compound; symmetry; case; observed; functional; remark; result
UIn₃Y₂Te₆; C2/m; -; -; r2SCAN+rVV10; -; "ΔE_hull 36 meV per atom; cohesive energy 4.14 eV per atom; D_calc 6.24 g cm⁻³; formation energy per atom including spin-orbit coupling -0.987 eV per atom"
ScAgBaSe₃; P2₁/m; Hᵢ center; -; r2SCAN+rVV10 with HSE06 band edges; -; "zero-phonon line (ZPL) for electron capture at q = 0 0.85 eV; reorganisation energy λ for electron capture by a centre of charge 0 0.32 eV; average phonon energy for electron capture in charge state 0 45 meV; S (Huang–Rhys, lower bound) for e⁻ capture at q = 0 7.0; classical barrier for nonradiative electron capture in the 0 charge state 0.22 eV; emission peak energy for radiative electron capture in charge state 0 0.53 eV"
In₅As₃Se₃; Pmm2; conduction-band electrons; -; r2SCAN with spin–orbit coupling; The undoped crystal's own electrons and holes change the coefficient by 10 μV/K or more up to 10¹⁸ per cm³ at 600 K and up to 10¹⁸ at 900 K, and the second set's often at heavier doping and lower temperature too. Those values hang on the gap, and on giving electrons and holes the same relaxation time. r2SCAN usually makes a gap too narrow. HSE06 gives these bands a gap of 0.85 eV; "thermoelectric power (TEP) at 600 K with doping of 1e+18 per cubic centimetre -261 μV/K; thermoelectric power (TEP) at 600 K with doping of 1e+19 per cubic centimetre -113 μV/K"
CuAu-ordered Ga₂AsP; P4̄m2; O_{As} center, in the growth limit that most favours this defect; -; r2SCAN with HSE06 band edges; -; "energy of formation for net charge +1 with the electron chemical potential at the VBM 1.37 eV; energy of formation for net charge 0 with the electron chemical potential at the VBM 2.39 eV; energy of formation for net charge -1 with the electron chemical potential at the VBM 3.16 eV"
Al₃Ga₃La₂; Pm; -; -; DFT (r2SCAN); -; "Ga 4p electron count per atom (filled states) 2.1; occupied Ga 4p band center relative to the Fermi level -2.89 eV; Al 3p electron count per atom (filled states) 2.0; occupied Al 3p band center relative to the Fermi level -3.08 eV"
MgSnPb₂Te₄; R3̄m; -; -; SevenNet-0 (machine-learned potential); -; min. optical phonon freq. at Γ (imag. as negative) 35.68 cm-1
OsWTi₅B₆; C2/m; -; -; DFT (r2SCAN); -; K_0 255 GPa
chalcopyrite BeSiN2; I-42d; temperature: 300, bands: hse06, carriers: holes, doping: 19; -; AMSET (r2SCAN's bands fitted to HSE06's, with spin-orbit coupling); -; "inverse hole lifetime due to polar phonons in the impurity-free crystal at 300 K 4.2 per ps; S (AMSET, p = 10¹⁹ cm⁻³, T = 300 K) 498 μV/K; best-to-worst-axis S²σ ratio at 300 K from AMSET, at the hole concentration that maximises the best-axis S²σ 1.1"
HgGeSb₂; I4̄2d; -; -; r2SCAN+rVV10; -; formation enthalpy 0.10 eV per atom
orthorhombic yttrium tungstate; -; Va_{O} center, 8d site (0.24, 0.18, 0.48); -; r2SCAN with HSE06 band edges; -; "no-phonon line energy for hole trapping by the defect in charge state 0 3.46 eV; Franck–Condon shift for hole capture at charge 0 1.36 eV; E_em (radiative h⁺ capture, initial charge 0) 2.10 eV; FWHM at 300 K of the luminescence from hole capture by a centre of charge 0 0.69 eV"
Ag5SbS4; Cmc21; -; -; r2SCAN with spin–orbit coupling; The undoped crystal's own electrons and holes change the coefficient by 10 μV/K or more up to 10¹⁸ per cm³ at 900 K, and the second set's often at heavier doping and lower temperature too. Those values hang on the gap, and on giving electrons and holes the same relaxation time. r2SCAN usually makes a gap too narrow. HSE06 gives these bands a gap of 1.54 eV; "a-axis Seebeck coefficient α_a (undoped, T = 600 K) -306 μV/K; a-axis Seebeck coefficient α_a (undoped, T = 900 K) -205 μV/K; undoped thermopower at 600 K with ∇T along b -791 μV/K; undoped thermopower at 900 K with ∇T along b -556 μV/K; Seebeck coefficient S_c of the undoped material at 600 K -654 μV/K; Seebeck coefficient S_c of the undoped material at 900 K -452 μV/K"
HfSe₂ (hafnium(IV) selenide); R3̄m; holes in the valence band; -; r2SCAN with spin–orbit coupling; The undoped crystal's own electrons and holes change the coefficient by 10 μV/K or more up to 10¹⁸ per cm³ at 600 K and up to 10¹⁹ at 900 K, and the second set's often at heavier doping and lower temperature too. Those values hang on the gap, and on giving electrons and holes the same relaxation time. r2SCAN usually makes a gap too narrow. HSE06 gives these bands a gap of 0.83 eV; "thermoelectric power (TEP) at 300 K with doping of 1e+18 per cubic centimetre 403 μV/K; thermoelectric power (TEP) at 300 K with doping of 1e+19 per cubic centimetre 216 μV/K; thermoelectric power (TEP) at 300 K with doping of 1e+20 per cubic centimetre 92 μV/K; thermoelectric power (TEP) at 300 K with doping of 1e+21 per cubic centimetre 29 μV/K"
TiBe₂CsF₈; P1̄; -; -; r2SCAN+U; -; formation enthalpy -3.52 eV per atom
half-Heusler SnPtTi; -; -; a = 6.16 Å (diffraction); DFT-LDA; -; lattice parameter a 6.107 Å
Ga₂Mg₂S₅; P3̄m1; -; -; r2SCAN+rVV10; -; calculated minimum direct energy gap 1.827 eV
monoclinic copper monoxide; -; -; -; spin-polarised G0W0 from HSE06 (with PBEsol+U's spin-orbit coupling added); -; "exchange splitting of the conduction band minimum from G0W0 on top of HSE06 including spin-orbit coupling 0.00 eV; HSE06+G0W0 band gap with spin-orbit coupling 3.29 eV; E(lowest empty d) − E_CBM (G₀W₀/HSE06 + SOC) 0.00 eV"